Laboratory data

## SrFeH8C6N8 (P21/c, Z = 2, 300 K, diffraction)
Experimental results
unit cell volume: 605.3 Å³, or 12.61 Å³ per atom

## Sr2PH4F13 (P4122, 80 atoms per cell, diffraction)
Experimental results
unit cell volume: 974.3 Å³, or 12.18 Å³ per atom

## ZrC (Fm-3m, 8 atoms per cell)
Experimental results
unit cell volume: 103.8 Å³, or 12.98 Å³ per atom

## TbFe2Ge2 (CeAl2Ga2 type, I4/mmm, 10 atoms per cell)
Experimental results
unit cell volume: 164.5 Å³, or 16.45 Å³ per atom

## Cs2SeCl6 (cubic, Fm-3m, 36 atoms per cell)
Experimental results
unit cell volume: 1080 Å³, or 30.00 Å³ per atom

## SrAlF5 (I4, Z = 16, diffraction)
Experimental results
unit cell volume: 1512 Å³, or 13.50 Å³ per atom

## La2CuSbS5 (Ima2, 36 atoms per cell, single crystal, single-crystal X-ray diffraction)
Experimental results
unit cell volume: 773 Å³, or 21.47 Å³ per atom

## YI3 (BiI3 type, R-3, hexagonal axes, Z = 6)
Experimental results
unit cell volume: 1019 Å³, or 42.44 Å³ per atom

## LiLuF4 (scheelite, I41/a, 24 atoms per cell, single crystal)
Experimental results
unit cell volume: 276.7 Å³, or 11.53 Å³ per atom

## TbGe2Pt (Immm, 32 atoms per cell, diffraction)
Experimental results
unit cell volume: 616.6 Å³, or 19.27 Å³ per atom

## DyAl3Cl12 (trigonal, P3112, Z = 3, X-ray diffraction)
Experimental results
unit cell volume: 1491 Å³, or 31.06 Å³ per atom

## PaC2 (tetragonal, I4/mmm, Z = 2)
Experimental results
unit cell volume: 79.63 Å³, or 13.27 Å³ per atom

## BCl3 (BCl3 type, P63/m, 8 atoms per cell, 108 K)
Experimental results
unit cell volume: 209.7 Å³, or 26.21 Å³ per atom

## CsGaBP2HO9 (P21/c, Z = 4, 295 K, diffraction)
Experimental results
unit cell volume: 749.8 Å³, or 12.50 Å³ per atom

## V2SnC (P63/mmc, Z = 2)
Experimental results
unit cell volume: 103.3 Å³, or 12.92 Å³ per atom

## CuH5C5N2ClO3 (C2/c, Z = 8, 293 K, diffraction)
Experimental results
unit cell volume: 1511 Å³, or 11.11 Å³ per atom